We ran optB86b-vdW on Pt₃GeBi₅ [P31m, No. 157] and found that its sliding barrier ΔE_slide is 10.36 meV/Å^2 and its barrier height for layer gliding (at the higher-barrier gap where there are two) is 10.36 meV/Å^2.

When pyrophanite (MnTiO₃) [R3̄, No. 148] is calculated with r²SCAN+U, the Λ_50 (r2SCAN+U phonon BTE, 300 K) is 46.8 nm and the r2SCAN+U BTE 4ph share of heat-carrying phonon scattering at T = 300 K is 7.0 %.

When YAgSSe [Cmm2] is calculated with BEEF-vdW, the V/N is 23.8 A^3/atom.

We ran MEAM (force field) on Mn₇Ni [Pmmm, No. 47] (+3% biaxial strain in the (001) plane) and found that its V/N is 12.5 A^3/atom.

We ran BEEF-vdW on TaV₂Ni₆Hg₃ [Cmmm, No. 65] and found that its density of states within about 0.4 eV of the Fermi energy is 0.997 states/eV per atom.

We ran r²SCAN+U and HSE06 on Co₃CrSe₄ [P4̄3m, No. 215] and found that its longitudinal e_max is 1.00 C m⁻², its largest longitudinal piezoelectric charge coefficient is 22.0 pC/N, its largest shear piezoelectric strain coefficient is 33.9 pC/N, its magnitude of the piezoelectric charge constant under hydrostatic pressure is 16.2 pC/N, its piezoelectric voltage constant g_33 maximized over crystal orientation is 122 mV m/N and its highest thickness coupling coefficient k_t² is 10.9 %.

When AgIn [P6̄m2, No. 187] is calculated with DFT (r2SCAN), the width of the photon-energy range with hyperbolic dispersion is 0.00 eV and the interband ε_2 averaged over 800–2500 nm is 58.

When Hf₃Co₈Zn [R3m, No. 160] is calculated with DFT (r2SCAN), the magnetisation μ_0M is 0.69 T and the spin polarisation P(E_F) is -55 %.

We ran DFT (r2SCAN) on Zr₂Co₂Pd [P4/mbm, No. 127] and found that its magnetic moment per atom is 0.00 Bohr magnetons per atom.

When Hg(AsF₆)F [P2₁/c, No. 14] is calculated with r²SCAN+rVV10, the hole eff. mass (9° from c) is 5.9 m_e, the hole effective mass along b is 13 m_e and the effective mass of holes at 9° to the bc-plane normal is 23 m_e.

We ran r²SCAN+rVV10 on AuAlSe₂ [P2₁/m, No. 11] and found that its E_form is -0.56 eV/atom.

We ran r²SCAN+D3(BJ) on a neutral tellurium vacancy defect (Vac_Te) (site 2 of 4) in Sb₆S₂Te₇ [P1̄, No. 2] (30-atom cell, from the pure elements) (remark: doubtful: it includes the strain energy of another functional's geometry) and found that its defect formation enthalpy ΔH_f is 1.17 eV.

When Ba₂MgAs₂ [Cmc2₁, No. 36] is calculated with HSE06 + spin-orbit coupling, the Seebeck coefficient S_a of the undoped material at 900 K is -356 μV/K, the S_b (undoped, 900 K) is -59 μV/K and the Seebeck coefficient S_c of the undoped material at 900 K is -392 μV/K.

We ran DFT (r2SCAN) on ZrTiGe₂Sb₂ [P4mm, No. 99] and found that its lightness (L*) is 78, its redness (a*) is -1, its CIE 1976 b* coordinate is 0.00 and its chroma (C*_ab) is 1.

We ran hybrid DFT (HSE06) on monoclinic V₆C₅ [C2/m, No. 12] and found that its density of states within about 0.4 eV of the Fermi energy is 0.359 states/eV per atom.

When mäkinenite (NiSe) is calculated with hybrid DFT (HSE06), the largest sphere-integrated Ni moment magnitude is 1.07 μB.

We ran r²SCAN+rVV10 on Y₆Ge₂SbTe₃ [C2/m, No. 12] and found that its E_form is -1.48 eV/atom.

When Tl₂Ba₃SrCu₂HgO₁₀ [I4mm, No. 107] is calculated with r²SCAN+U, the mean Tl Bader volume is 19.1 Å^3, the mean Ba Bader volume is 23.4 Å^3, the mean Sr Bader volume is 16.8 Å^3, the mean Cu Bader volume is 9.7 Å^3, the mean Hg Bader volume is 31.7 Å^3 and the mean O Bader volume is 14.0 Å^3.

When Bi₄GeS₇ [P3̄m1, No. 164] is calculated with r²SCAN+rVV10 (remark: has imaginary modes), the min. phonon freq. (imag. as negative) is -83 cm-1 and the maximum phonon wavenumber is 274 cm-1.

When a selenium vacancy defect (Vac_Se) in Cu₂CdSiSe₂S₂ [C2, No. 5] (in the growth that favours it most) is calculated with r²SCAN with HSE06 band edges, the formation energy E_f of the defect with charge +2 for a Fermi level at the top of the valence band is 1.27 eV, the formation energy E_f of the defect with charge +1 for a Fermi level at the top of the valence band is 2.20 eV, the formation energy E_f of the defect with charge 0 for a Fermi level at the top of the valence band is 1.87 eV, the formation energy E_f of the defect with charge -1 for a Fermi level at the top of the valence band is 3.60 eV and the formation energy E_f of the defect with charge -2 for a Fermi level at the top of the valence band is 5.64 eV.

When CuSO₄ [C2/c, No. 15] (at 600 K) is calculated with DFT (r2SCAN), the median group velocity v_g of the heat carriers in the most thermally resistive direction is 1.5 km/s and the median lifetime of heat-carrying phonons along the direction of lowest thermal conductivity is 4.3 ps.

When a germanium-on-nickel substitution (Ge_Ni) in Cu3Au-type MnNi₃ (1 in 24) is calculated with DFT-PBEsol, the substitutional energy is -0.97 eV.

When a selenium vacancy defect (Vac_Se) in 2H-WSe₂ is calculated with r²SCAN+rVV10 with HSE06 band edges, the acceptor level (0/-) above E_v is 1.16 eV and the acceptor level (0/-) below E_c is 0.34 eV.

When layered perovskite Sr₂TiO₄ is calculated with hybrid DFT (HSE06), the calculated max. energy gap near E_F is 3.520 eV and the calculated occupied-unoccupied gap is 3.520 eV. In the lab, Sr2TiO4 (I4/mmm) shows a band gap of 3.25 eV (powder, photoelectrochemical photocurrent spectrum).